Simulation summary

SrZn2As2 [Pnma] by r2SCAN => theoretical minimum direct band gap 0.86 eV
K4AuBr3 [Cmmm] by HSE06 => theoretical minimum direct band gap 3.77 eV, theoretical SOC-corrected band gap 3.69 eV, theoretical smallest direct gap including spin–orbit coupling (SOC) 3.69 eV
Tl2UO2F4 [C2/m] by HSE06 => theoretical minimum direct band gap 3.97 eV, theoretical SOC-corrected band gap 3.81 eV, theoretical smallest direct gap including spin–orbit coupling (SOC) 3.81 eV
RbCoInF6 [C2/c] by HSE06 => theoretical minimum direct band gap 3.62 eV
indium phosphate [Pnma] by HSE06 => theoretical minimum direct band gap 5.05 eV, theoretical SOC-corrected band gap 4.87 eV [observed: InPO4 (orthorhombic, Cmcm): band gap 4.5 eV]
CsYHgSe3 [Cmcm], geometry from r2SCAN plus rVV10 nonlocal correlation by QSGW => theoretical minimum direct band gap 3.27 eV [observed: band gap 2.54 eV (orthorhombic, single crystal, (001) face, measured on (001) crystal face)]
CdCrO4 [Cmcm] by HSE06 => theoretical minimum direct band gap 3.54 eV
Be7O4N2 [P63/mmc] by HSE06 => theoretical minimum direct band gap 6.70 eV
Ba2YRhO6 [Fm-3m] by HSE06 => theoretical minimum direct band gap 1.35 eV
KNbBr6 [C2/c] by HSE06 => theoretical minimum direct band gap 2.36 eV, theoretical SOC-corrected band gap 2.22 eV
ilmenite-type NiMnO3 by HSE06 => theoretical minimum direct band gap 3.59 eV, theoretical density 5.72 g cm⁻³, energy relative to competing phases -38 meV per atom [observed: NiMnO3 (rhombohedral, R-3): band gap 2.2 eV (nanostructure, UV-visible absorption)]
In2UI4Cl2 [C2/m] by HSE06 => theoretical minimum direct band gap 2.43 eV
RaAg2GeS4 [I-42m] by HSE06 => theoretical minimum direct band gap 2.31 eV
Co2Mn3O8 [P4332] by r2SCAN+U => theoretical minimum direct band gap 1.70 eV
potassium sulfide [P63/mmc] by HSE06 => theoretical minimum direct band gap 3.24 eV, theoretical SOC-corrected band gap 3.24 eV
YSb3Se6 [P21/c] by r2SCANh => theoretical minimum direct band gap 2.17 eV, theoretical density 5.14 g cm⁻³, energy relative to competing phases 23 meV per atom
Rb3Bi2Br3Cl6 [P321] by HSE06 => theoretical minimum direct band gap 3.70 eV, theoretical SOC-corrected band gap 2.53 eV, theoretical smallest direct gap including spin–orbit coupling (SOC) 2.71 eV
BaGa2Te2S2 [Cccm] by HSE06 => theoretical minimum direct band gap 2.23 eV, theoretical SOC-corrected band gap 2.08 eV, theoretical smallest direct gap including spin–orbit coupling (SOC) 2.20 eV
RbTlGa2Cl8 [R-3] by HSE06 => theoretical minimum direct band gap 6.16 eV, theoretical SOC-corrected band gap 5.74 eV, theoretical smallest direct gap including spin–orbit coupling (SOC) 5.84 eV
Hg2ZnTe3 [Cc] by GW (G0W0@HSE06) => theoretical minimum direct band gap 0.81 eV, Z factor at the valence band edge 0.75, quasi-particle pole strength at the conduction band bottom 0.77
Sr3Sb4S9 [Pna21] by HSE06 => theoretical minimum direct band gap 1.69 eV, theoretical SOC-corrected band gap 1.63 eV, theoretical smallest direct gap including spin–orbit coupling (SOC) 1.63 eV
Ag2Cr3Hf4Si3O24 [Pnc2] by HSE06 => theoretical minimum direct band gap 2.76 eV
quartz-type BAsO4 [P3121] by HSE06 => theoretical minimum direct band gap 6.67 eV, theoretical SOC-corrected band gap 6.57 eV
In3UI2Br6 [C2/m] by HSE06 => theoretical minimum direct band gap 0.57 eV